zircon-type NbBO4 by r²SCAN → volume at 300 K 8.95 Å³/atom, density at 300 K 5.18 g/cm³, static bulk modulus 273 GPa, bulk modulus at 0 K 265 GPa, bulk modulus at 300 K 263 GPa, heat capacity at constant pressure at 300 K 90.0 J/(mol K); vs experiment: volume 8.81 Å³/atom (diffraction), density 5.27 g/cm³ (zircon type, X-ray density)
K5AgO (space group C2/c) by r²SCAN → energy above hull 64 meV/atom, cohesive energy 1.86 eV/atom, states at Fermi level 0.47 per eV per atom, unenhanced Sommerfeld coefficient 7.77 mJ/(mol K²), density 1.76 g/cm³
Pt2InBi (space group #187) by r2SCAN, harmonic, at constant volume → harmonic heat capacity at 298 K by r2SCAN 97.6 J/(mol K)
CrAu6In (space group #123) by r²SCAN → energy above hull 31 meV/atom, cohesive energy 3.39 eV/atom, states at Fermi level 0.30 per eV per atom, unenhanced Sommerfeld coefficient 5.60 mJ/(mol K²), density 15.75 g/cm³, formation energy with spin-orbit coupling -0.093 eV/atom